Experimentally, BeF2 (P3121) has a standard entropy of 53.34 J/(mol K) (298.15 K, adiabatic calorimetry). At the DFT-PBEsol level, alpha-quartz-type beryllium fluoride (BeF2) shows a standard entropy at 298.15 K of 55.02 J/(mol K). In the lab, Ge (diamond, Fd-3m) shows a standard entropy of 31.08 J/(mol K) (298 K). According to DFT-PBEsol, 4H-germanium (Ge) (initial structure: P63/mmc) has a standard entropy at 298.15 K of 32.44 J/(mol K). At the PET-OMAD-S (machine-learned potential) level, YLiS$_{2}$ (R$\bar{3}$m, #166) shows a standard entropy at 298.15 K of 114.28 J/(mol K). When TaB2 (P6/mmm) is measured, the standard entropy is 44.4 J/(mol K) (298 K). At the DFT-PBEsol level, hexagonal tantalum diboride (TaB2) shows a standard entropy at 298.15 K of 47.64 J/(mol K). At the DFT-PBEsol level, HfSiO (P4/nmm) shows a standard entropy at 298.15 K of 69.87 J/(mol K). According to DFT-PBEsol, Cd2SSe (P3m1) has a standard entropy at 298.15 K of 159.72 J/(mol K). At the DFT-PBEsol level, IrRu (P$\bar{3}$m1, #164) shows a standard entropy at 298.15 K of 62.42 J/(mol K). At the DFT-PBEsol level, Al$_{2}$NiRu (P4/mmm, #123) shows a standard entropy at 298.15 K of 98.52 J/(mol K).